DFT results

As measured, MgMoO4 (C2/m) at ambient pressure has a volume of 13.23 Å³/atom (293 K, diffraction). With MACE-MPA-0 (machine-learned potential), we obtain for wolframite-type magnesium molybdate (at 2 gigapascals) a volume per atom of 11.2 Å3/atom.